Simulation summary

PBEsol predicts that Mg3Ni4Al8 (space group Fm-3m) has an E_form of -0.34 eV/atom. PET-OMAD-S (machine-learned potential) predicts that TaW2Ti (space group Pmmm) has a volume per atom of 16.1 Å³/atom. r2SCAN gives SrBe5N4 (space group I-4) an E_form of -1.06 eV/atom. PBE predicts that Cs3As5O9 (space group P31m) has a ρ of 3.70 g/cm^3, an energy relative to the most stable decomposition products of -34 meV per atom and an energy of cohesion of 4.10 eV/atom. r²SCAN+rVV10 predicts that SrAg2 (space group Imma) has a current spin polarisation (positive for majority spin) of 0.0 %, an RMS Fermi velocity v_F,rms of 7.64 10⁵ m/s, a lowest Drude plasma frequency in any crystal direction of 4.11 eV, an electron mean free path–resistivity product λρ_0 of 18.9 10⁻¹⁶ Ω m², a ρ_0λ along the optimal transport axis of 15.9 10⁻¹⁶ Ω m² and a highest ρλ among the transport axes of 22.8 10⁻¹⁶ Ω m². HSE06@PBE predicts that delafossite silver indium oxide (space group R-3m) has a theoretical bandgap energy of 1.55 eV. Measurements on it find a band gap of 1.9 eV (α, delafossite). HSE06 predicts that Na2ICl3 (space group R-3m) has a theoretical direct band gap of 2.38 eV. r²SCAN, from the optical spectrum predicts that PtCu3 (space group Pm-3m) has a plasma frequency of the conduction electrons of 6.82 eV. r²SCAN, of the electrons alone, at long wavelengths predicts that Pr4O5Se (space group Pm) has an index of refraction (n) of 2.189 and a birefringence magnitude of 0.029. RPBE predicts that ordered Sn0.5Si0.5O2 (space group I-4) has a m_e* of 0.62 m0. revTPSS gives WNbCSi (space group Pmm2) (lattice parameters set to WMoCSi values) a DOS near E_F (about ±0.2 eV) of 0.560 states/eV per atom and an average Fermi velocity of 3.533 10⁵ m/s. r²SCAN+rVV10 gives Cs2SrSnTe4 (space group I-42m) a theoretical bandgap energy of 1.54 eV. PBEsol, harmonic gives Li2ZnSi (space group F-43m) (element: Zn) a lowest Γ-point optical phonon frequency (PBEsol, negative if imaginary) of 225 1/cm, a highest Γ-point phonon frequency without LO-TO splitting (PBEsol) of 406 1/cm, a lowest phonon frequency at cell-doubling q-points (PBEsol, negative if imaginary) of 81 1/cm, a PBEsol frequency of the most unstable phonon mode (negative, or 0 if no mode is unstable) of 0 1/cm, a maximum phonon frequency (PBEsol) of 456 1/cm and a PBEsol mean phonon frequency ⟨ω⟩ of 264 1/cm. r²SCAN+U gives NaUO3 (space group Pnma) a ρ of 7.27 g/cm^3 and an energy relative to the most stable decomposition products of -59 meV per atom. As measured, NaUO3 (Pnma) has a density of 7.2 g/cm³ (orthorhombic CaTiO3 type, X-ray density, X-ray powder diffraction). PET-OMAD-S (machine-learned potential) gives sinoite (disilicon dinitride oxide) a volume per atom of 12.0 Å³/atom. Experimentally, it has a volume of 11.70 Å³/atom (diffraction). PET-OMAD-S (machine-learned potential) predicts that Hf2NbCN2 (space group P3m1) has a single-crystal elastic constant C44 of 201.1 GPa, a Voigt-Reuss-Hill Poisson ratio ν_VRH of 0.239, a polycrystalline longitudinal sound velocity of 6.302 km/s, a polycrystalline transverse sound velocity of 3.690 km/s and a θ_D^el of 542.0 K. r2SCAN predicts that MgZrRu6B (space group F-43m) has a ρ of 9.57 g/cm^3, an energy of cohesion of 5.81 eV/atom and a Fermi-level density of states of 1.10 per eV per atom. PET-MAD-S 1.6+D3(BJ) (machine-learned potential) predicts that a nanosheet of Bi5SbTe9 (space group Cm) (layer count 2) has a cleavage energy of 0.33 J m⁻². r2SCAN predicts that Li2BiSe2Br (space group P-3m1) has an E_form of -1.12 eV/atom. r²SCAN+rVV10 predicts that copper(I) chloride (space group I-4) has an E_form of -0.54 eV/atom. In experiments on CuCl (zincblende, F-43m), the formation enthalpy is -134.7 kJ/mol (298 K). PBE predicts that BaCu2S2 (space group I4/mmm) has a volume per atom of 19.4 Å³/atom. Measurements on BaCu2S2 (Pnma) find a volume of 19.67 Å³/atom (diffraction). PBEsol gives HfTi2N3 (space group I4/mmm) a DOS near E_F (about ±0.2 eV) of 0.352 states/eV per atom, an arithmetic mean of the Voigt and Reuss shear moduli of 183.1 GPa, a Young's modulus (Voigt–Reuss–Hill average) of 452.7 GPa, a single-crystal elastic constant C11 of 542.2 GPa, a single-crystal elastic constant C12 of 223.7 GPa and a single-crystal elastic constant C13 of 115.9 GPa. PBEsol predicts that TaVN2 (space group P-6m2) has a bulk modulus B of 351 GPa. PBEsol+DMFT at 600 K gives RbMn4AsSe3 (space group Amm2) (double counting: following, kelvin: 600) a magnetic-ion PDOS normalized to the total DOS at the poorer DMFT gap edge (0 when the gap is absent or determined by a wide band) of 29 %.